Computed values

When amorphous Si24As22Te54 is calculated with r2SCAN with HSE06's shift (remark: a learned potential made the glass), the refractive index at 1550 nm is 3.361.

When wurtzite GaN [P63mc] (+3% biaxial strain in the (10-10) plane) is calculated with HSE06, the lowest optical phonon at the zone centre (negative if imaginary) is 143.8 cm⁻¹.

We ran r2SCAN on Pt1 Tm3 [Pnma] and found that its net spin moment without 4f moments (with spin-orbit coupling) is 0.40 μB per formula unit.

We ran r2SCAN+U on Cs9 Fe2 O8 [C2/c] and found that its nearest neighbours (Fe–O) is 1.87 Å and its nearest neighbours (Cs–O) is 2.86 Å.

When Sr2Cr3As2O2 [I-4m2] is calculated with PBEsol+DMFT, the largest lasting moment of a d shell in the paramagnet is 3.664 μB and the largest instantaneous moment of a d shell is 3.855 μB.

When Ga2 In2 Mg1 O7 [P63mc] is calculated with HSE06, the calculated least direct gap is 3.62 eV and the calculated band gap with spin-orbit coupling is 3.46 eV.

When Sc2 Si1 Te1 [I41/amd] is calculated with r2SCAN, the energy of formation is -1.0 eV/atom.

When N4 Sc2 Sr3 [C2/c] is calculated with r2SCAN, the net moment is 0.0 μB/atom.

We ran r2SCAN on Nb3 Zn2 [I4/mmm] and found that its calculated band gap is 0.0 eV.

We ran HSE06 on Li_i diffusion in zinc blende BN (+1 charge state) (remark: this method missed its lab check) and found that its migration barrier (in all three dimensions) is 1.79 eV.

When glassy aluminum silicon lanthanum oxide (Si/(Al+Si+La) = 0.36, La/(Al+Si+La) = 0.19) is calculated with HSE06 (remark: a learned potential made the glass), the calculated gap with tail states is 5.551 eV.

We ran r2SCAN on a neutral C vacancy in witherite (BaCO3) [Pnma] (C-rich) and found that its defect formation energy is 6.8 eV.

When the (112) facet of Cu1 F4 Sr1 [I4/mcm] (F termination above 2 F, F and Sr2Cu2) is calculated with r2SCAN, the moment within spheres of topmost atoms (Cu) is 0.74 μB.

When La1 Rh1 Si1 [P213] is calculated with r2SCAN, the mean phonon frequency (La) is 87 cm-1, the mean phonon frequency (Rh) is 136 cm-1 and the mean phonon frequency (Si) is 297 cm-1.

When Mn2 O12 Si4 Ti1 [P-1] is calculated with r2SCAN+U+rVV10, the calculated band gap is 1.9 eV.

We ran r2SCAN+rVV10 with HSE06 band edges on an Al_i center in Al2 Ca1 Te4 [P4/nbm] (remark: further charges may be stable) and found that its unpaired electrons (charge +2) is 1 and its unpaired electrons (charge +1) is 0.00.

We ran r2SCAN+rVV10 on As1 Ba1 Pt2 [I-42d] and found that its elastic constant (C11) is 106 GPa, its elastic constant (C12) is 44.4 GPa, its elastic constant (C13) is 65.3 GPa, its elastic constant (C33) is 219 GPa, its elastic constant (C44) is 8.6 GPa and its elastic constant (C66) is 11.0 GPa.

We ran r2SCAN on In1 Pd12 Y4 [Im-3m] and found that its absorption of a small sphere in water (400 to 700 nm) is 14 μm²/μm³ and its absorption of a small sphere in water (700 to 1350 nm) is 4.3 μm²/μm³.

We ran r2SCAN on the (10-14) facet of O2 Rb1 Sc1 [R-3m] (O termination above RbSc, from the bulk band edges) and found that its surface electron affinity is 0.0 eV.

When Ag1 Cr1 F6 Mg1 [P-31c] is calculated with r2SCAN+U, the site moments (Cr) is 2.42 μB.

We ran r2SCAN on F5 Fr3 Pd1 [P4/mbm] and found that its electrons per atom (filled shells, Pd 4d) is 8.4, its band centre from the valence band top (filled shells, Pd 4d) is -1.07 eV, its electrons per atom (filled shells, F 2p) is 5.7 and its band centre from the valence band top (filled shells, F 2p) is -2.79 eV.

When Au1 Cu1 I6 Rb2 [C2/m] is calculated with r2SCAN+rVV10, the quadrupole coupling size (Cu) is 31.1 MHz and the highest NQR line (Cu) is 15.7 MHz.

We ran r2SCAN+U on Mn2GeO4 [Pbam] and found that its shear modulus is 73.5 GPa, its Young's modulus is 194 GPa, its Poisson ratio is 0.32, its density is 5.66 g/cm³, its hydrostatic bulk modulus is 182 GPa and its universal anisotropy index is 0.84. As measured, Mn2GeO4 (Pbam) has a density of 5.69 g/cm³ (δ, Sr2PbO4 type, powder, X-ray density). As measured, Mn2GeO4 (olivine, Pnma) has a bulk modulus of 123 GPa (powder, 300 K, high-pressure synchrotron x-ray diffraction).

When beta-TeO3 is calculated with r2SCAN, the energy of formation is -0.9 eV/atom. In experiments on it, the formation enthalpy is -348 kJ/mol (298 K).